Computed values

* VRe (Imma), on the lattice of VCr: PBEsol density of states within about 0.2 eV of the Fermi level 0.499 states/eV per atom, mean Fermi velocity 6.617 10⁵ m/s, shear modulus (Hill average) 214.3 GPa, Young's modulus (Hill average) 563.5 GPa, Poisson's ratio (Hill average) 0.315, longitudinal speed of sound in a polycrystal 6.932 km/s
* hexagonal Nb3S4 (niobium sulfide) (P63/m, #176): r²SCAN elastic constant (C11) 140 GPa, elastic constant (C12) 47.3 GPa, elastic constant (C13) 77.0 GPa, elastic constant (C33) 193 GPa, elastic constant (C44) 68.7 GPa
* CuTi4S8 (F-43m): r²SCAN elastic constant (C11) 112 GPa, elastic constant (C12) 56.2 GPa, elastic constant (C44) 43.4 GPa
* P6/mmm YSi2(10-10) on P4/nmm CaHI(001): r2SCAN+rVV10 shortest distance across 3.79 Å, interface dipole 0.36 eV
* trigonal Hg2Cd4STe5 (P3m1, #156), ε_biax = -1% in the (0001) plane: Stillinger-Weber (force field) lowest optical phonon at the zone centre (negative if imaginary) 23.34 cm⁻¹
* monoclinic In6N3S2O (C2/m, #12): r²SCAN density of states within about 0.4 eV of the Fermi level 0.241 states/eV per atom
* monoclinic La2ZnPdO6 (lanthanum zinc palladium oxide) (P21/c, #14), vacant O site, defect on 4e at 0.34, 0.21, 0.05, at the chemical potentials of the phases the host would decompose to: r2SCAN with HSE06 band edges formation energy with Fermi level at valence band top (charge +1) -0.04 eV, formation energy with Fermi level at valence band top (charge 0) 1.62 eV
* rhombohedral Y8C3OS3 (R-3m, #166): r²SCAN resistivity times mean free path along worst axis 35.3 ×10⁻¹⁶ Ω m²
* orthorhombic HgC4N2H4Cl2 (Imma, #74): r2SCAN+rVV10 mean electron effective mass 3.00 m_e
* Al2O3 (R-3): r²SCAN electron density of states mass 0.41 m_e, effective density of conduction states at 300 K 6.5e+18 per cm³, distance to the next conduction band 3.00 eV, hole mass 2.6 m_e, hole density of states mass 11 m_e, effective density of valence states at 300 K 9.6e+20 per cm³
* rhombohedral Sr3Mn2O6 (strontium manganese oxide) (R-3c, #167): HSE06 computed least direct gap 3.31 eV
* Na2PtCl2F4 (C2/m): HSE06 computed least direct gap 3.70 eV, computed band gap with spin-orbit coupling 3.69 eV, computed least direct gap with spin-orbit coupling 3.69 eV
* cubic Sr2MnZrO6 (strontium manganese zirconium oxide) (Fm-3m, #225), (311) surface plane, terminated by 2 O (out of SrO3) over Zr, from the bulk band edges: HSE06 surface ionization energy 7.19 eV
* RbIrCl6 (R-3m): r2SCAN+rVV10 distance to the next valence band of its spin 0.16 eV
* film of NiSb(10-10) on YCuO2(10-10), lattice match 2: r2SCAN+rVV10 shortest distance across 2.61 Å, interface dipole 0.414 eV
* marcasite-type CrSb2: r²SCAN bulk over shear modulus 1.46, longitudinal sound speed 4.28 km/s, transverse sound speed 2.56 km/s, mean sound speed 2.84 km/s, Debye temperature 295 K, minimum lattice thermal conductivity 0.64 W/(m K); vs lab value: Debye temperature = 290 K (marcasite/loellingite type, 90 K, calorimetric, maximum of the temperature-dependent Debye temperature)
* TaW (P21/m): r²SCAN states at the Fermi level 0.77 per eV per atom
* orthorhombic LiCuNpS3 (lithium copper neptunium sulfide) (Cmcm, #63): r²SCAN mean electron effective mass 7.40 m_e
* tetragonal PrRu4B4 (praseodymium ruthenium boride) (I41/acd, #142): r²SCAN nearest neighbours (B–B) 1.82 Å, nearest neighbours (Ru–B) 2.14 Å, nearest neighbours (Pr–Ru) 2.96 Å
* CsHoSiS4 (P212121): HSE06 electronic permittivity 4.22, refractive index 2.05, birefringence 0.191, reflectance below the gap 0.119, electronic polarisability 22.6 Å³ per formula unit
* trigonal Ni-Ga-Al compound Ni2Ga2Al (P-3m1, #164), ε_biax = -1% in the (0001) plane: PBEsol lowest optical phonon at the zone centre (negative if imaginary) 154.3 cm⁻¹
* orthorhombic MnVO3 (manganese vanadium oxide) (Cmcm, #63): r2SCAN+U hole mass (along a) 3.4 m_e, hole mass (along c) 4.1 m_e
* monoclinic Nb2Se3 (niobium selenide) (P21/m, #11): PBEsol net magnetic moment 0.00 μB/atom
* orthorhombic Bi3FeO7 (bismuth iron oxide) (C2221, #20): HSE06 computed least direct gap 0.22 eV
* MoP2 (Cmc21), -0.8% biaxial strain in the (001) plane: r²SCAN lattice constant a 3.137 Å, lattice constant b 11.11 Å, lattice constant c 5.029 Å, density 5.986 g/cm³, mean distance to the nearest neighbour 2.261 Å, shortest distance from Mo to its first shell of neighbours 2.468 Å; vs lab value: MoP2 (Cmc21): a = 3.13, b = 11.12 Å (single crystal, single-crystal X-ray diffraction, on the paper's own axes)
* film of LaSi on c-BN(110): r²SCAN interface energy 3.32 J/m²
* trigonal In2TeO6 (P321, #150), In-site Cr, 3f site at (0.71, 0, 0.5), at the chemical potential limit giving the lowest defect formation energy: r2SCAN with HSE06 band edges (remark: further charges may be stable) formation energy with Fermi level at valence band top (charge +2) -2.62 eV, formation energy with Fermi level at valence band top (charge +1) -1.65 eV, formation energy with Fermi level at valence band top (charge 0) 0.10 eV
* orthorhombic CsNiUS3 (cesium nickel uranium sulfide) (Cmcm, #63): r2SCAN+rVV10 site moments (Ni) -0.70 μB, site moments (U) 1.70 μB
* La2Y3Pd2 (C2/m): r²SCAN net magnetic moment 0.07 μB/atom
* Zr5Ga2Ge (I4/mcm): r²SCAN formation energy -0.64 eV/atom
* triclinic C8H5Br3FNO (P-1, #2): r2SCAN+rVV10 formation energy -0.18 eV/atom
* MnH2P2O7 (C2/c), at 300 K: r2SCAN+U lattice thermal conductivity within one 100 nm grain (a) 2.6 W/(m K), lattice thermal conductivity within one 100 nm grain (b) 2.3 W/(m K), lattice thermal conductivity within one 100 nm grain (c) 2.0 W/(m K)